tetragonal Sr2Zn5Si3 (P4mm, #99); DFT-r2SCAN; energy above hull: 4 meV/atom; cohesive energy: 2.85 eV/atom; states at Fermi level: 0.25 per eV per atom; unenhanced Sommerfeld coefficient: 5.9 mJ/(mol K²); density: 5.10 g/cm³
orthorhombic Pd3Cd2In (Cmmm, #65); DFT-r2SCAN; energy above hull: 2 meV/atom; cohesive energy: 3.31 eV/atom; states at Fermi level: 0.35 per eV per atom; unenhanced Sommerfeld coefficient: 4.92 mJ/(mol K²); density: 10.66 g/cm³
hexagonal tripotassium bismuthide (K3Bi) (P63/mmc, #194); DFT-PBEsol; lowest optical phonon at the zone centre (negative if imaginary): 27.02 cm⁻¹; mean linear thermal expansion coefficient at 300 K: 30.41 10⁻⁶/K; thermal expansion coefficient across the c axis at 300 K: 32.40 10⁻⁶/K; thermal expansion coefficient along the c axis at 300 K: 26.44 10⁻⁶/K; mean Grüneisen parameter at 300 K: 1.153; heat capacity at constant pressure at 300 K: 101.56 J/(mol K)
monoclinic Sr3Ce2NpN6 (C2/m, #12); DFT-r2SCAN; energy above hull: 12 meV/atom; cohesive energy: 5.25 eV/atom; states at Fermi level: 0.72 per eV per atom; unenhanced Sommerfeld coefficient: 20.3 mJ/(mol K²); density: 7.02 g/cm³; formation energy with spin-orbit coupling: -1.396 eV/atom
Ga-substituted Cu3Sb (1 of 6 Sb sites); DFT-r2SCAN; volume change on forming from the elements: -11.9 %; heat of formation: 0.0672 eV/atom; energy above competing phases: 0.087 eV/atom
tetragonal NdMn4Al8 (I4/mmm, #139); DFT-r2SCAN; energy above hull: 9 meV/atom; states at Fermi level: 0.32 per eV per atom; unenhanced Sommerfeld coefficient: 9.9 mJ/(mol K²); density: 4.67 g/cm³; net moment without 4f moments: 0.00 μB per formula unit
tetragonal YCo2P2 (I4/mmm, #139); PBEsol+DMFT; electronic heat capacity coefficient γ: 23.255 mJ/(mol K²)
CuIr2O6 (P321); r2SCAN+U; energy above hull: 71 meV/atom; states at Fermi level: 0.58 per eV per atom; unenhanced Sommerfeld coefficient: 12.33 mJ/(mol K²); density: 9.93 g/cm³; formation energy with spin-orbit coupling: -0.855 eV/atom
orthorhombic gallium mononitride (GaN) (Cmc21, #36); DFT-r2SCAN; mean linear thermal expansion coefficient at 300 K: 3.502 10⁻⁶/K; mean Grüneisen parameter at 300 K: 0.808; heat capacity at constant pressure at 300 K: 35.14 J/(mol K); entropy at 298.15 K: 32.08 J/(mol K); vs expt.: GaN (P63mc): heat capacity 35.4 J/(mol K) (single crystal, 298 K, DSC), standard entropy 36.5 J/(mol K) (powder, 298 K, heat-capacity calorimetry); GaN (hexagonal, P63mc): linear thermal expansion coefficient 5.59 10⁻⁶/K
BeCd2STe2 (Cm); DFT-r2SCAN; lowest optical phonon at the zone centre (negative if imaginary): 46.14 cm⁻¹; mean linear thermal expansion coefficient at 300 K: 7.105 10⁻⁶/K; mean Grüneisen parameter at 300 K: 0.791; heat capacity at constant pressure at 300 K: 137.94 J/(mol K); entropy at 298.15 K: 222.54 J/(mol K)
rhombohedral Ti3Al4C6 (R-3m, #166); DFT-r2SCAN; energy above hull: 75 meV/atom; cohesive energy: 6.20 eV/atom; states at Fermi level: 0.16 per eV per atom; unenhanced Sommerfeld coefficient: 4.9 mJ/(mol K²); density: 3.83 g/cm³
rhombohedral Ca2Au9Bi (R-3m, #166); DFT-r2SCAN; energy above hull: 55 meV/atom; cohesive energy: 3.49 eV/atom; states at Fermi level: 0.25 per eV per atom; unenhanced Sommerfeld coefficient: 7.2 mJ/(mol K²); density: 13.66 g/cm³; formation energy with spin-orbit coupling: -0.388 eV/atom
Ba2RhPtBi4 (Amm2); r2SCAN+rVV10; energy above hull: 0.0 meV/atom; cohesive energy: 4.04 eV/atom; states at Fermi level: 0.42 per eV per atom; unenhanced Sommerfeld coefficient: 8.00 mJ/(mol K²); density: 9.75 g/cm³; formation energy with spin-orbit coupling: -0.683 eV/atom
tetragonal ordered Hf0.75Zr0.25O2 (P-42m, #111); r2SCAN, harmonic; ratio of the lowest phonon gap's upper edge to its lower (1 if there is no gap) by r2SCAN: 1; zero-point energy by r2SCAN: 67.0 meV per atom; vibrational entropy at 298 K by r2SCAN: 60.9 J/(mol K)
monoclinic CoTi2S4 (C2/m, #12), 2 GPa; PBEsol+DMFT; electronic heat capacity coefficient γ: 17.199 mJ/(mol K²)
orthorhombic SrAg5Ge2 (Immm, #71); DFT-r2SCAN; energy above hull: 94 meV/atom; cohesive energy: 3.12 eV/atom; states at Fermi level: 0.31 per eV per atom; unenhanced Sommerfeld coefficient: 5.84 mJ/(mol K²); density: 7.78 g/cm³
non-crystalline Ni0.5B0.38W0.12; DFT-r2SCAN (remark: a learned potential made the glass); vibrational entropy at 300 K: 2.75 k_B per atom; zero-point energy: 58.1 meV/atom
tetragonal Li2SrP2 (I4/mmm, #139), element: Sr; a learned potential, harmonic, on a structure that the potential relaxed and DFT didn't; ratio of the lowest phonon gap's upper edge to its lower (1 if there is no gap) by a learned potential: 1.33; zero-point energy by a learned potential: 49.1 meV per atom; vibrational entropy at 298 K by a learned potential: 120.5 J/(mol K); mean frequency of Sr's vibrations by a learned potential: 114 cm⁻¹; root-mean-square displacement of Sr along one axis at 298 K by a learned potential: 0.091 Å
monoclinic CrAs4 (C2/c, #15); DFT-r2SCAN; energy above hull: 59 meV/atom; cohesive energy: 3.10 eV/atom; states at Fermi level: 0.37 per eV per atom; unenhanced Sommerfeld coefficient: 4.35 mJ/(mol K²); density: 5.79 g/cm³
Fe2RuGaC (P4/mmm); DFT-r2SCAN; energy above hull: 193 meV/atom; cohesive energy: 5.17 eV/atom; states at Fermi level: 0.81 per eV per atom; unenhanced Sommerfeld coefficient: 9.55 mJ/(mol K²); density: 8.31 g/cm³
SrY4In5 (P4/mmm); DFT-r2SCAN; energy above hull: 22 meV/atom; cohesive energy: 3.61 eV/atom; states at Fermi level: 0.56 per eV per atom; unenhanced Sommerfeld coefficient: 13.2 mJ/(mol K²); density: 6.08 g/cm³
orthorhombic NbVMo2B4 (Amm2, #38); DFT-r2SCAN; energy above hull: 17 meV/atom; cohesive energy: 6.59 eV/atom; states at Fermi level: 0.44 per eV per atom; unenhanced Sommerfeld coefficient: 8.24 mJ/(mol K²); density: 7.67 g/cm³
trigonal TlAgBiBr6 (P-31c, #163); r2SCAN+rVV10; energy above hull: 54 meV/atom; cohesive energy: 2.54 eV/atom; states at Fermi level: 0.61 per eV per atom; unenhanced Sommerfeld coefficient: 12.96 mJ/(mol K²); density: 5.66 g/cm³; formation energy with spin-orbit coupling: -0.594 eV/atom
tetragonal ordered Al0.5In0.5N (P-4m2, #115); PET-OMAD-S (machine-learned potential); mean linear thermal expansion coefficient at 300 K: 3.034 10⁻⁶/K; mean Grüneisen parameter at 300 K: 0.645; heat capacity at constant pressure at 300 K: 35.46 J/(mol K); entropy at 298.15 K: 33.70 J/(mol K)